Calculated properties

[r2SCAN+D3(BJ)] indium orthovanadate (InVO4) [I41/a, #88]: atomic volume = 10.8 Å^3/atom; vs expt.: InVO4 (Cmcm): volume = 13.53 Å³/atom (diffraction)
[r2SCAN+rVV10] Cmcm NiB(110) on top of Pca21 CoAsS(010): d_min (film–substrate) = 2.09 Å
[r2SCAN+rVV10] Cs2BaThS4 [P2/m, #10]: compression modulus = 38 GPa
[r²SCAN] C15 SrRh2: atomic volume = 19.0 Å^3/atom
[PBEsol] Zr8MnNi [C2/m, #12]: calculated band gap = 0.00 eV
[r²SCAN] BaZnCm2S5 [I4/mcm]: CBM effective mass = 0.64 m₀
[r2SCAN+rVV10 with HSE06 band edges] HgZn2Se3 [Cc], interstitial Zn, in the growth that favours it most (remark: further charges may be stable): formation energy with the Fermi level at midgap = 1.52 eV
[r2SCAN+rVV10] amorphous La60Zr40 oxynitride with 5% N (remark: a learned potential made the glass): specific heat capacity in the harmonic approximation at 500 K = 0.419 kJ/(kg K), specific heat capacity in the harmonic approximation at 600 K = 0.429 kJ/(kg K)
[r2SCAN+rVV10 and r2SCAN] ordered AgInTe1.5S0.5 [C2, #5] (remark: signs depend on the cell's orientation): e14 component of the piezoelectric stress tensor = -0.01 C/m², e16 component of the piezoelectric stress tensor = -0.12 C/m², e21 component of the piezoelectric stress tensor = -0.05 C/m², e22 component of the piezoelectric stress tensor = 0.06 C/m², e23 component of the piezoelectric stress tensor = 0.26 C/m², e25 component of the piezoelectric stress tensor = 0.09 C/m²
[r2SCAN+rVV10] Cmcm Hf3AlN(021) on P-6m2 TaN(10-10): work per unit area to separate the interface into two free surfaces = 3.99 J m⁻², d_min (film–substrate) = 1.91 Å, Φ(film) − Φ(substrate) = -1.20 eV
[r2SCAN+U+rVV10] Tl2VCl3F [Immm] (remark: elastically unstable): mass density = 5.80 g/cm^3
[rigid-ion Morse (force field)] Sr2Al2O5 [Immm, #71] (remark: doubtful: it relaxed to a cell whose proportions differ from the given one's by over 8%): atomic volume = 19.3 Å^3/atom
[r²SCAN] ordered Cs0.5Na0.5BH4 [R-3m, #166]: hole effective mass mh* in the (001) plane = 4.0 m₀, mh* (∥ c) = 5.6 m₀
[HISS] (100) RaBiO2I surface [Cmcm, #63], 12.3 Å slab: calculated direct band gap = 2.734 eV
[r²SCAN] 3C-carborundum, migration of the O(C)–v(C) pair, q = +2 (remark: this method missed its lab check): E_mig for diffusion in three dimensions = 5.03 eV
[r2SCAN+rVV10] La3ScS6 [R-3]: mass density = 3.97 g/cm^3, formation energy ΔEcp relative to the most competing phases = 77 meV atom⁻¹, atomisation energy per atom = 5.94 eV/atom
[r²SCAN] KIO3 [R3]: highest frozen-ion linear electro-optic coefficient = 4.50 pm/V
[PBEsol] Ca2CuGa3Al4 [P-4m2, #115], neutral Ga vacancy defect (5-fold site), cell size N_atoms = 30: density of electronic states g(E) within roughly 0.4 eV on either side of the Fermi level = 0.335 states/eV per atom
[PBEsol with spin–orbit coupling] ThCu2Si2 [I4/mmm, #139]: Drude plasma energy = 3.6 eV, root-mean-square Fermi velocity = 0.55 ×10⁶ m/s, total DOS at the Fermi level (both spins) = 0.27 per eV per atom, total e–ph coupling constant = 0.25, transport e-ph coupling strength (λtr) = 0.26, energy below which phonons contribute 50% of the transport coupling constant λtr = 13 meV
[r2SCAN+rVV10] amorphous Ti62Nb24Lu14 oxide (remark: a learned potential made the glass): dielectric constant (electronic part) = 5.06, static dielectric constant ε0 = 25.2
[r²SCAN] BaNiNpS3 [Cmcm, #63]: √⟨u²⟩ per Cartesian component for Ba at 0 K = 0.041 Å, √⟨u²⟩ per Cartesian component for Ni at 0 K = 0.049 Å, √⟨u²⟩ per Cartesian component for Np at 0 K = 0.029 Å, √⟨u²⟩ per Cartesian component for S at 0 K = 0.050 Å
[r2SCAN+U] Ba2CaCu2MoO8 [P4/mmm, #123]: spin polarization of the current = 4 %
[r²SCAN] TaRuB [Pmma, #51]: density of electronic states g(E) within roughly 0.4 eV on either side of the Fermi level = 0.489 states/eV per atom
[HSE06 with spin–orbit coupling] 3R-tungsten(IV) selenide [R3m, #160]: equilibrium electron-hole pair density of the undoped crystal at 900 K = 2.5e+16 cm^-3
[r²SCAN] Zr5MoRu4 [P4/mmm, #123]: mean ε2 over 800–2500 nm (interband only, no Drude term) = 31
[r2SCAN with HSE06 band edges] KCuZrSe3 [Cmcm, #63], Al dopant on a Zr site, defect formation energy minimized over growth conditions: formation energy at the VBM for charge state 0 = 1.15 eV, formation energy at the VBM for charge state -1 = 1.15 eV
[r²SCAN] La3CuAu [Cmcm, #63]: 5d orbital population per La atom (occupied states) = 2.3, centre of gravity of the occupied La 5d states with respect to the Fermi energy = -1.60 eV, 4f orbital population per La atom (occupied states) = 0.2, centre of gravity of the occupied La 4f states with respect to the Fermi energy = -1.36 eV, 3d orbital population per Cu atom (occupied states) = 9.7, centre of gravity of the occupied Cu 3d states with respect to the Fermi energy = -2.89 eV
[LDA] C36H30Te6 [P-1, #2]: calculated direct band gap = 0.994 eV
[r²SCAN] Y2Co2Sn [Cmmm, #65] (remark: metallic, and in good metals electrons carry most of the heat): B/G = 1.95, longitudinal speed of sound = 4.55 km s⁻¹, transverse speed of sound = 2.51 km s⁻¹, average speed of sound = 2.80 km s⁻¹, Debye characteristic temperature = 303 K, minimum lattice thermal conductivity κ_min = 0.70 W/m·K
[HSE06] α-Al2O3 [R-3c], vacancy of O next to a vacancy of O (remark: v_O–v_O(-4) may not be converged; the host may rearrange around v_O–v_O(-4)): pairing energy for v(O)²⁻ + v(O)²⁻ → (v(O)-v(O))⁴⁻ (positive if bound) = 1.12 eV
[PBE0] MgY2ZrN4 [I-42m, #121]: lowest zone-centre optic mode frequency (negative when imaginary) = 178.0 cm⁻¹
[r²SCAN] bismuth(III) fluoride (BiF3) [Cmcm, #63]: valence-band separation Ev1 − Ev2 = 0.00 eV